DFT results

r2SCAN+U run on IrNi₃Li₂O₈ [No. 12] finished: maximum magnetic moment on an individual atom = 1.40 Bohr magnetons, μ_0M_s = 0.08 T, absolute DOS spin polarization at EF = 100 %, energy by which FM order is favored over the best competing order = -44 meV per magnetic atom
r2SCAN+U run on FeO [No. 2] finished: maximum magnetic moment on an individual atom = 3.57 Bohr magnetons, μ_0M_s = 0.05 T, absolute DOS spin polarization at EF = 80 %, energy by which FM order is favored over the best competing order = -37 meV per magnetic atom; vs expt.: FeO (Fm-3m): ordered moment = 4.03 μB (for Fe, for the composition Fe₀.₉₉O, at 8 K, by neutron diffraction, on a powder)
r2SCAN run on Mn₃Ba₄SiO₁₂ [No. 166] finished: maximum magnetic moment on an individual atom = 2.46 Bohr magnetons, μ_0M_s = 0.14 T, energy by which FM order is favored over the best competing order = -70 meV per magnetic atom
r2SCAN run on FeUSi [No. 62] finished: maximum magnetic moment on an individual atom = 1.52 Bohr magnetons, μ_0M_s = 0.00 T, absolute DOS spin polarization at EF = 0.0 %, energy by which FM order is favored over the best competing order = -19 meV per magnetic atom
r2SCAN+U+rVV10 run on MoTiBr₂Cl₄ [No. 5] finished: maximum magnetic moment on an individual atom = 2.16 Bohr magnetons, energy by which FM order is favored over the best competing order = -13 meV per magnetic atom
r2SCAN run on CaMn2As2 [P-3m1] finished: maximum magnetic moment on an individual atom = 4.05 Bohr magnetons, μ_0M_s = 0.00 T, energy by which FM order is favored over the best competing order = -329.1 meV per magnetic atom
r2SCAN run on Bi₂SnCrCs [No. 6] finished: maximum magnetic moment on an individual atom = 3.15 Bohr magnetons, μ_0M_s = 0.00 T, absolute DOS spin polarization at EF = 0.0 %, energy by which FM order is favored over the best competing order = -231 meV per magnetic atom
r2SCAN+U run on FeMn₂F₆ [No. 65] finished: maximum magnetic moment on an individual atom = 4.25 Bohr magnetons, μ_0M_s = 0.10 T, energy by which FM order is favored over the best competing order = -20 meV per magnetic atom